{"compound": "Cu₃Ge (001) (Pmmn) on Ge (100) (Fd3̄m)", "method": "r2SCAN+rVV10 with HSE06 band edges", "remark": "this method failed a lab check: a barrier's change between two metals on one substrate", "electron barrier [eV]": 0.66, "hole barrier [eV]": 0.01}
{"compound": "Rh₃Ge₂", "space_group": "P3̄m1", "method": "DFT (r2SCAN)", "mean Bader charge (Rh) [e]": -0.34, "mean Bader charge (Ge) [e]": 0.52}
{"compound": "Rb₂SiS₃", "space_group": "C2/m", "method": "DFT (r2SCAN)", "density [g/cm³]": 2.72, "energy above competing phases [meV/atom]": -40, "cohesive energy [eV/atom]": 3.82}
{"compound": "Fe10O11", "space_group": "P-1", "method": "hybrid DFT (HSE06)", "sizes of the largest moments within atomic spheres (Fe) [μB]": 3.97, "sizes of the largest moments within atomic spheres (O) [μB]": 0.15}
{"compound": "Ag2HfS3", "space_group": "Cmce", "method": "hybrid DFT (HSE06)", "calculated least direct gap [eV]": 2.27, "calculated band gap with spin-orbit coupling [eV]": 1.95, "calculated least direct gap with spin-orbit coupling [eV]": 2.26}
{"compound": "Ca₅Cr₂N₇", "space_group": "P1̄", "method": "DFT (r2SCAN)", "bulk modulus [GPa]": 92}
{"compound": "Mn₁₆SiC₄", "space_group": "C2/m", "method": "DFT (r2SCAN)", "elastic constant (C44) [GPa]": 96.6, "elastic constant (C55) [GPa]": 99.4, "elastic constant (C66) [GPa]": 83.6, "elastic constant (C15) [GPa]": 10.3, "elastic constant (C25) [GPa]": -6.6, "elastic constant (C35) [GPa]": 23.2}
{"compound": "ScAgSe₂", "space_group": "R3m", "system": "-1.5% uniaxial strain parallel to [0001]", "method": "DFT (PBEsol)", "static dielectric constant": 19.2}
{"compound": "V₆GaSb", "space_group": "Amm2", "method": "DFT (r2SCAN)", "density [g/cm³]": 7.19}
{"compound": "maricite-type AgMnVO₄", "method": "r2SCAN+U shifted to the HSE06 gap", "refractive index at 589 nm (along a)": 2.31, "refractive index at 589 nm (along b)": 2.40, "refractive index at 589 nm (along c)": 2.37}
{"compound": "CsTlSO₄", "space_group": "Cmcm", "method": "hybrid DFT (HSE06)", "calculated least direct gap [eV]": 4.53, "calculated band gap with spin-orbit coupling [eV]": 4.24, "calculated least direct gap with spin-orbit coupling [eV]": 4.24}
{"compound": "ZnAlON", "space_group": "Pmc21", "system": "holes", "method": "r2SCAN with spin–orbit coupling", "highest power factor over relaxation time (300 K) [×10¹⁰ W/(m K² s)]": 15, "highest power factor over relaxation time (600 K) [×10¹⁰ W/(m K² s)]": 35, "highest power factor over relaxation time (900 K) [×10¹⁰ W/(m K² s)]": 49}
{"compound": "BaAlSi5O2N7", "space_group": "P1", "system": "at 600 K", "method": "DFT (r2SCAN)", "lattice thermal conductivity (a) [W/(m K)]": 4.6, "lattice thermal conductivity (b) [W/(m K)]": 4.1, "lattice thermal conductivity (c) [W/(m K)]": 3.9}
{"compound": "MgAlO(PO₄)", "space_group": "P2₁/c", "system": "electrons in the conduction band", "method": "HSE06 with spin–orbit coupling", "Seebeck coefficient at 900 K (doping 1e+18 per cm³) [μV/K]": -544, "Seebeck coefficient at 900 K (doping 1e+19 per cm³) [μV/K]": -347, "Seebeck coefficient at 900 K (doping 1e+20 per cm³) [μV/K]": -164}
{"compound": "Mn3CrO6", "space_group": "R-3", "method": "r2SCAN+U", "volume [Å³ per atom]": 10.3}
{"compound": "VO2", "space_group": "I4/m", "method": "r2SCAN+U", "electron effective mass [electron masses]": 3.80}
{"compound": "CsScS₂", "space_group": "P6₃/mmc", "system": "at a pressure of 1.5 GPa", "method": "DFT (r2SCAN)", "calculated band gap [eV]": 2.01}
{"compound": "ordered Sc₂Se₀.₅S₂.₅", "space_group": "C2/m", "method": "r2SCAN with spin–orbit coupling", "remark": "The undoped crystal's own electrons and holes change the coefficient by 10 μV/K or more up to 10¹⁹ per cm³ at 600 K and up to 10²⁰ at 900 K, and the second set's often at heavier doping and lower temperature too. Those values, of which some even have their sign reversed, hang on the gap, and on giving electrons and holes the same relaxation time. r2SCAN usually makes a gap too narrow. HSE06 gives these bands a gap of 0.95 eV", "undoped Seebeck coefficient (third, 300 K) [μV/K]": 826, "undoped Seebeck coefficient (third, 600 K) [μV/K]": 545, "undoped Seebeck coefficient (third, 900 K) [μV/K]": 450}
{"compound": "C₆H₈Cl₂N₂Pt", "space_group": "P2/c", "method": "r2SCAN+rVV10", "energy above hull [meV/atom]": 213, "cohesive energy [eV/atom]": 4.62, "density [g/cm³]": 2.92, "formation energy with spin-orbit coupling [eV/atom]": -0.230}
{"compound": "La₂YScO", "space_group": "P4/mmm", "method": "r2SCAN+rVV10", "field gradient Vzz (Sc) [×10²¹ V/m²]": -7.55, "field gradient's asymmetry (Sc)": 0.00, "quadrupole coupling size (Sc) [MHz]": 40.1, "highest NQR line (Sc) [MHz]": 8.60, "field gradient Vzz (O) [×10²¹ V/m²]": -2.33, "field gradient's asymmetry (O)": 0.00}
{"compound": "Ca₂MgZn₂", "space_group": "Cmmm", "method": "DFT (r2SCAN)", "interband ε2 (0.5 eV)": 76, "interband ε2 (0.75 eV)": 61, "interband ε2 (1 eV)": 21, "interband ε2 (1.25 eV)": 14, "interband ε2 (1.5 eV)": 11, "interband ε2 (2 eV)": 9.4}
{"compound": "NaAlGe", "space_group": "P4/nmm", "method": "revPBE", "volume [Å³ per atom]": 22.4, "measured": "volume = 21.46 Å³/atom (diffraction)"}
{"compound": "InTa(PO₄)₂(SO₄)", "space_group": "Cc", "method": "DFT (r2SCAN)", "electrons per atom (filled shells, P 3p)": 1.0, "band centre from the valence band top (filled shells, P 3p) [eV]": -5.00, "electrons per atom (filled shells, S 3p)": 1.2, "band centre from the valence band top (filled shells, S 3p) [eV]": -6.81, "electrons per atom (filled shells, O 2p)": 4.9, "band centre from the valence band top (filled shells, O 2p) [eV]": -3.03}
{"compound": "Ag2PbSnBr6", "space_group": "R-3", "method": "r2SCAN+rVV10", "field gradient Vzz (Ag) [×10²¹ V/m²]": 0.35, "field gradient's asymmetry (Ag)": 0.00, "field gradient Vzz (Pb) [×10²¹ V/m²]": 2.90, "field gradient's asymmetry (Pb)": 0.00, "field gradient Vzz (Sn) [×10²¹ V/m²]": -0.70, "field gradient's asymmetry (Sn)": 0.00}
{"compound": "ScAgGa4", "space_group": "Immm", "method": "DFT (r2SCAN)", "plasma frequency [eV]": 5.76, "rms Fermi velocity [×10⁵ m/s]": 8.16, "resistivity times mean free path [×10⁻¹⁶ Ω m²]": 13.4, "lowest plasma frequency [eV]": 4.80, "highest plasma frequency [eV]": 6.49, "resistivity times mean free path along best axis [×10⁻¹⁶ Ω m²]": 11.8}
{"compound": "Pd6Ge2As", "space_group": "P-62m", "method": "DFT (r2SCAN)", "mean Bader basin volume (Pd) [Å³]": 16.0, "mean Bader basin volume (Ge) [Å³]": 13.5, "mean Bader basin volume (As) [Å³]": 13.9}
{"compound": "Pd₃Zn₂In₂", "space_group": "C2/m", "method": "DFT (r2SCAN)", "nearest neighbours (Pd–Zn) [Å]": 2.58, "nearest neighbours (Pd–In) [Å]": 2.73}
{"compound": "Sr2ZrGeS5", "space_group": "Cmc21", "method": "DFT (r2SCAN)", "volume [Å³ per atom]": 24.6}
{"compound": "Ag12Ga3Sn", "space_group": "P4/mmm", "method": "DFT (PBEsol)", "bulk modulus [GPa]": 105}
{"compound": "NaFe₂Br₆", "space_group": "C2", "method": "r2SCAN+U+rVV10", "energy above hull [meV/atom]": 69, "density [g/cm³]": 3.73}
{"compound": "HfPo", "space_group": "P6₃/mmc", "system": "(112̄0) facet, d_slab = 7.4 Å", "method": "DFT (r2SCAN)", "work function [eV]": 3.67}
{"compound": "TaW₂Fe₉", "space_group": "R3̄m", "method": "DFT (r2SCAN)", "electrons per atom (filled shells, Ta 5d)": 4.0, "band centre from the Fermi level (filled shells, Ta 5d) [eV]": -2.73, "electrons per atom (filled shells, W 5d)": 5.1, "band centre from the Fermi level (filled shells, W 5d) [eV]": -2.71, "electrons per atom (filled shells, Fe 3d)": 6.8, "band centre from the Fermi level (filled shells, Fe 3d) [eV]": -2.74}